Calculated properties

Calculations on NaSrRhH6 (space group F-43m) (at 300 K) with DFT (r2SCAN) yield a median vg (heat carriers) of 2.6 km/s.
Calculations on AuO6PdTe (space group #15) (calculated at 600 K) with DFT (r2SCAN) yield a 50% thermal conductivity accumulation frequency of 62 cm^-1 and a 90% thermal conductivity accumulation frequency of 172 cm^-1.
Calculations on C16H16Cl2N4O6 (space group #2) with r2SCAN+rVV10 yield a mh* (5° from a*) of 1.9 m0, a hole effective mass mh* at 10° from the (001) normal of 8.7 m0 and an effective mass of holes at 5° to the b-axis of 39 m0.
In the lab, Sm2Tl (P63/mmc) shows a volume of 29.11 Å³/atom (diffraction). Calculations on Sm2Tl (space group #59) with DFT (r2SCAN) yield a cell volume per atom of 29.7 Å³ per atom.
Calculations on P63/mmc V2AlC(0001) on Cmcm DyCl3(021) with r2SCAN+rVV10 yield a shortest interfacial contact distance of 2.38 Å and an interface dipole (ID) of 0.854 eV.
With HISS, we obtain for Ge2Pd7Sn (100) (space group #139) (6.0-Å-thick slab) a near-Fermi-level density of states (DOS, window half-width ≈ 0.2 eV) of 0.260 states/eV per atom.
With hybrid DFT (HSE06), we obtain for AsAuIn2S2 (space group #119) (remark: doubtful: it includes the strain energy of another functional's geometry) an E_form of -0.34 eV atom⁻¹.
With r2SCAN+rVV10, we obtain for Cl4PuTl (space group #15) a net spin moment of 0.83 μB/atom.
With DFT (r2SCAN), we obtain for Ta4OsRu3 (space group C2) a near-Fermi-level density of states (DOS, window half-width ≈ 0.4 eV) of 0.634 states/eV per atom and a mixing energy relative to TaRu and TaOs in the Imma structure of -4.497 meV per atom.
Calculations on Ga deposited on BAs(110) with DFT (r2SCAN) yield an interface energy per unit area of 0.956 J m⁻².
With vdW-DF2, we obtain for ordered Ga0.25Al0.75P0.25As0.75 (space group #8) (-0.5% isotropic strain within the (010) plane) a cell volume per atom of 24.4 Å³ per atom.
Calculations on AgLa4SSe2 (space group #10) with r2SCAN+rVV10 yield a ρλ along the worst axis of 28.8 ×10⁻¹⁶ Ω m².
Calculations on HfO8PbSi2 (space group #143) with MACE-MPA-0 (machine-learned potential) yield a cell volume per atom of 21.2 Å³ per atom.
With DFT (r2SCAN), we obtain for AgLi3Se2 (space group #72) an effective mass of electrons of 0.43 m0.
With DFT (r2SCAN), we obtain for AlHoPt (space group #62) a cell volume per atom of 19.3 Å³ per atom.
Calculations on Ag2Br6CdCu (space group #1) with hybrid DFT (HSE06) yield a calculated energy gap of 1.18 eV.
With SOGGA, we obtain for Pd12TeSeS2 (space group Imm2) (remark: doubtful: it includes the strain energy of another functional's geometry) an E_form of -0.20 eV atom⁻¹.
With r2SCAN+rVV10, we obtain for In2Se5 (20-1) (space group #12) a VBM depth below vacuum of 5.63 eV.
In the lab, MnCO3 (calcite type, R-3c) shows a refractive index of 1.738 (geometric mean of ordinary (twice) and extraordinary indices). In the lab, MnCO3 (rhodochrosite, R-3c) shows a size of the birefringence of 0.22 (at 589 nm). With r2SCAN+U shifted to the HSE06 gap, we obtain for manganese carbonate (MnCO3) (space group #13) a long-wavelength index of refraction of 1.73, a high-frequency dielectric constant ε∞ of 3.01, an index of refraction at 589 nm of 1.76, an optical anisotropy Δn in the long-wavelength limit of 0.219, a double refraction for 589 nm light of 0.233 and an Abbe number Vd of 47.
With HSE06+SOC, we obtain for the junction between SiGe (Ge content 71.875%) and SiGe (Ge content 46.875%), pseudomorphic on Si0.75Ge0.25(001) a CBO (second layer − the first layer) of -0.0943 eV, a VBO (first layer − the second layer) of 0.264 eV, a calculated band gap Eg of the first layer of 0.750 eV and a calculated band gap Eg of the second layer of 0.920 eV.
With DFT (r2SCAN), we obtain for ZnIrNbO6 (space group P42nm) an oxygen 2p occupation number per atom of 4.9 and a VBM-referenced center of mass of the occupied O 2p partial DOS of -3.95 eV.
Calculations on NaNdO2 (space group #141) with hybrid DFT (HSE06) (remark: 4f levels left out) yield a calculated energy gap of 4.93 eV.
Calculations on Fe3RuTa2 (10-10) (space group #194) (4.1-Å-thick slab) with MACE-MPA-0 (machine-learned potential) yield a surface energy per unit area of 2.63 J m⁻².
With DFT (r2SCAN), we obtain for AgGeTi6 (space group #187) an E_form of -0.18 eV atom⁻¹.
Calculations on skutterudite Co2Ge3S3 with DFT (r2SCAN) yield an E_form of -0.41 eV atom⁻¹.
With DFT (r2SCAN), we obtain for the (001) surface of Lu2BiO2 (space group I4/mmm) (ending in Lu over 2 O) a vacuum work function of 4.12 eV.
Calculations on Bi2HgSr2 (space group #36) with r2SCAN+rVV10 yield an imaginary dielectric function ε2 (interband only) at 0.5 eV of 4.4, an imaginary dielectric function ε2 (interband only) at 0.75 eV of 4.7, an imaginary dielectric function ε2 (interband only) at 1 eV of 5.1, an imaginary dielectric function ε2 (interband only) at 1.25 eV of 5.9, an imaginary dielectric function ε2 (interband only) at 1.5 eV of 7.8 and an imaginary dielectric function ε2 (interband only) at 2 eV of 17.
Calculations on Cu2NSr6 (space group #14) with DFT (r2SCAN) yield a calculated energy gap of 0.00 eV.
With DFT (r2SCAN), we obtain for Sr2Ag12In5 (space group R-3m) a mean Bader effective charge QB of Sr of 1.44 e, a mean Bader effective charge QB of Ag of -0.29 e and a mean Bader effective charge QB of In of 0.12 e.
With r2SCAN+rVV10, we obtain for InSe3Tl2 (space group #15) a σ_abs/V for a small spherical nanoparticle in water at λ = 400–700 nm of 13 μm²/μm³ and a σ_abs/V for a small spherical nanoparticle in water at λ = 700–1350 nm of 6.2 μm²/μm³.
Calculations on AuPd7Sb2 (space group #139) with DFT (r2SCAN) yield a ρλ along the worst axis of 15.9 ×10⁻¹⁶ Ω m².
With DFT (r2SCAN), we obtain for the (001) surface plane of tripotassium hydrogen diselenate (K3HSe2O8) (space group #15) (top layer a half-occupied layer of K, then K and 2 O) an outward shift δz of outer K atoms with respect to mid-slab of -0.21 Å.